Computed values

| compound | symmetry | system | theory | result | experiment |
|---|---|---|---|---|---|
| antifluorite Li2S | Fm-3m | +1.5% shear strain between [110] and [001] | DFT (PBEsol) | minimum optical phonon frequency ω_min at the Γ point (imaginary modes negative) 327.0 1/cm | - |
| orthorhombic Cs2P3 | Fmmm | - | r²SCAN+rVV10 | computed Kane energy EP of the lowest direct interband transition 0.03 eV; computed absorption onset relative to the band gap 0.40 eV | - |
| cubic thallium hexafluoroaluminate (Tl3AlF6) | Fm-3m | - | HSE06 hybrid DFT | computed minimum direct energy gap 4.65 eV | - |
| monoclinic SrBeScF7 | P2_1/m | - | DD-r²SCANH with spin-orbit coupling | computed Eg 13.03 eV | - |
| Cu3VSe4 | P-43m | - | r2SCAN meta-GGA | conduction-band effective mass 1.64 mₑ | - |
| LuCoNi3P2 | Pmn21 | wavelength: 633, thickness: 10 | DFT (PBEsol) | lowest plasma energy ħω_p over all polarisations 2.18 eV; ratio of the second-largest to the largest principal plasma energy 0.87; optical reflectance for 633 nm light 55 %; LSPR quality factor −ε′/ε″ (λ = 633 nm) 0.22; L* colour parameter 76; redness (a*) 1 | - |
| rock-salt zirconium nitride | Fm-3m | (110) in-plane biaxial strain of +4.5% | SevenNet-l3i5 (machine-learned potential) | minimum optical phonon frequency ω_min at the Γ point (imaginary modes negative) 326.1 1/cm | - |
| monoclinic Y2Sc2InN5 | C2/m | (100) slab, 9.4 Å thick film | DFT (PBE) | computed Eg 0.00 eV | - |
| α-molybdenum monoboride | - | - | DFT (PBEsol) | crystallographic density Dx 8.711 g/cm3; avg. NN distance rNN 2.084 Å; lattice parameter along the a axis 3.104 Å; unit-cell parameter c 16.90 Å; mean bond length between the Mo site and its 7 nearest neighbours 2.337 Å | density = 8.8 g/cm³ (α), a = 3.11 Å (MoB type) |
| tetragonal Mg5Ni2O6(OH)2 | I4/mmm | - | r²SCAN+U+rVV10 | formation energy from the elements -2.21 eV atom⁻¹ | - |
| NbVF8 | Cmmm | - | r²SCAN+U | formation energy from the elements -3.19 eV atom⁻¹ | - |
| AlBN2 | R3m | +1% uniaxial strain along [0001] | DFT (PBEsol) | minimum optical phonon frequency ω_min at the Γ point (imaginary modes negative) 301.1 1/cm; mean κ_lat (T = 300 K) 33.37 W/mK; in-plane (⊥ c) lattice thermal conductivity at 300 K 30.52 W/mK; mean κ_lat of the monoisotopic crystal at T = 300 K 33.78 W/mK | - |
| trigonal HgTaO3 | P-31m | - | r2SCAN meta-GGA | computed Eg 2.51 eV | - |
| orthorhombic LiCrGeO4 | Cmcm | - | r²SCAN+U | formation energy from the elements -2.17 eV atom⁻¹ | - |
| orthorhombic CaFeO2Cl | Cmcm | - | r²SCAN+U | largest site-resolved magnetic moment 2.57 μB; μ0M 0.00 T; magnetic energy difference ΔE = E_other − EFM (lowest-energy other order) -29 meV per magnetic atom | - |
| NaCl-type strontium oxide | - | (001) in-plane biaxial strain of +2.25% | DFT (PBEsol) | V/N 17.4 A^3/atom | unstrained SrO (Fm-3m): volume = 17.18 Å³/atom (diffraction) |
| fcc calcium | Fm-3m | under an applied pressure of 6 GPa | DFT (PBEsol) | Hill-averaged Poisson ratio 0.363 | Ca (Fm-3m) at ambient pressure: Poisson's ratio = 0.31 (348 K) |
| trigonal Y2PdTe2 | P-3m1 | - | r²SCAN+rVV10 | formation energy from the elements -1.02 eV atom⁻¹ | - |
| trigonal TlBeSiF7 | P3m1 | - | r²SCAN0 | computed Eg 7.69 eV | - |
| AuSb2 | Pa-3 | - | WC | near-Fermi-level density of states (DOS, window half-width ≈ 0.4 eV) 0.400 states/eV per atom | - |
| orthorhombic LaAl | Cmcm | - | DFT (PBE) | V/N 26.6 A^3/atom | - |
| tetragonal KNaTl2Se4 | I422 | - | r²SCAN, of the electrons alone, at long wavelengths | birefringence magnitude 0.625; n 2.740 | - |
| monoclinic HBr2 | P2_1/c | - | r²SCAN+rVV10 | crystallographic density Dx 3.57 g/cm3; signed distance to the hull of all other phases (positive above) 7 meV per atom; cohesive energy of the solid 1.94 eV atom⁻¹ | - |
| NaRhO2 | R-3m | temperature: 300, grain: 20 | Boltzmann equation in PET-MAD, on a structure that the potential relaxed and DFT didn't | ratio of coherences' conductivity κC to total lattice thermal conductivity at 300 K (Boltzmann equation, machine-learned force field) 1 %; four-phonon scattering fraction for heat-carrying phonons at 300 K (BTE, MLIP) 9 %; MLIP-BTE mean free path Λ50 at 50% thermal conductivity accumulation at 300 K 68.8 nm; mean phonon thermal conductivity κph at 300 K and 20 nm grain size from the Boltzmann transport equation with a machine-learned interatomic potential 10.62 W/mK | - |